First-principles data

BaO (P63/m) was studied in r2SCAN+rVV10, where its pressure derivative of the band gap equals -66.9 meV/GPa, its theoretical derivative of the band gap with respect to ln V equals 2.19 eV, its theoretical slope of the minimum direct gap vs. ln(V/V_0) equals 1.30 eV and its hydrostatic bulk modulus equals 32.7 GPa. In the lab, BaO (Fm-3m) shows a bulk modulus of 72 GPa (powder).

Within r2SCAN+rVV10, CeF6Hg3Se2 (C2/m) is found to have a pressure derivative of the band gap of -46.6 meV/GPa, a theoretical derivative of the band gap with respect to ln V of 2.54 eV, a theoretical slope of the minimum direct gap vs. ln(V/V_0) of 2.03 eV and a hydrostatic bulk modulus of 54.5 GPa.

Within r2SCAN, Cu3O6W (Pa-3) is found to have a pressure derivative of the band gap of 8.1 meV/GPa, a theoretical derivative of the band gap with respect to ln V of -1.06 eV, a theoretical slope of the minimum direct gap vs. ln(V/V_0) of -1.15 eV, a fractional change in magnetic moment per fractional change in volume of 0.41 and a hydrostatic bulk modulus of 131 GPa.

BaY2S4 (Cmcm) was studied in r2SCAN+rVV10, where its pressure derivative of the band gap equals -42.2 meV/GPa, its theoretical derivative of the band gap with respect to ln V equals 2.81 eV, its theoretical slope of the minimum direct gap vs. ln(V/V_0) equals 2.94 eV and its hydrostatic bulk modulus equals 66.7 GPa.

Ba2F2Fe2OS2 (I4/mmm) was studied in r2SCAN, where its pressure derivative of the band gap equals -7.1 meV/GPa, its theoretical derivative of the band gap with respect to ln V equals 0.52 eV, its theoretical slope of the minimum direct gap vs. ln(V/V_0) equals 0.52 eV, its fractional change in magnetic moment per fractional change in volume equals 0.11 and its hydrostatic bulk modulus equals 73.5 GPa.

C6H10CuN8O6 (P-1) was studied in r2SCAN+rVV10, where its pressure derivative of the band gap equals 9.7 meV/GPa, its theoretical derivative of the band gap with respect to ln V equals -0.17 eV, its theoretical slope of the minimum direct gap vs. ln(V/V_0) equals -0.10 eV and its hydrostatic bulk modulus equals 17.4 GPa.

Ag2WS4 (P-42m) was studied in r2SCAN+rVV10, where its pressure derivative of the band gap equals -55.3 meV/GPa, its theoretical derivative of the band gap with respect to ln V equals 0.98 eV, its theoretical slope of the minimum direct gap vs. ln(V/V_0) equals 0.60 eV and its hydrostatic bulk modulus equals 17.7 GPa.

Within r2SCAN+rVV10, Au3CsSe2 (P-3m1) is found to have a pressure derivative of the band gap of -181 meV/GPa, a theoretical derivative of the band gap with respect to ln V of 3.31 eV, a theoretical slope of the minimum direct gap vs. ln(V/V_0) of 4.37 eV and a hydrostatic bulk modulus of 18.3 GPa.

NiO6TaTi (P42nm) was studied in r2SCAN+U, where its pressure derivative of the band gap equals 25.9 meV/GPa, its theoretical derivative of the band gap with respect to ln V equals -5.26 eV, its theoretical slope of the minimum direct gap vs. ln(V/V_0) equals -5.20 eV, its fractional change in magnetic moment per fractional change in volume equals 2.14 and its hydrostatic bulk modulus equals 203 GPa.

Within r2SCAN, CuNSr (C2/c) is found to have a pressure derivative of the band gap of -8.3 meV/GPa, a theoretical derivative of the band gap with respect to ln V of 0.57 eV, a theoretical slope of the minimum direct gap vs. ln(V/V_0) of 0.57 eV and a hydrostatic bulk modulus of 68.5 GPa.

C14H13NO6Zn (P-1) was studied in r2SCAN+rVV10, where its pressure derivative of the band gap equals -214 meV/GPa, its theoretical derivative of the band gap with respect to ln V equals 2.95 eV, its theoretical slope of the minimum direct gap vs. ln(V/V_0) equals 3.00 eV and its hydrostatic bulk modulus equals 13.8 GPa.

BaF5IPb2 (P4/nmm) was studied in r2SCAN, where its pressure derivative of the band gap equals 68.6 meV/GPa, its theoretical derivative of the band gap with respect to ln V equals -2.63 eV and its hydrostatic bulk modulus equals 38.4 GPa.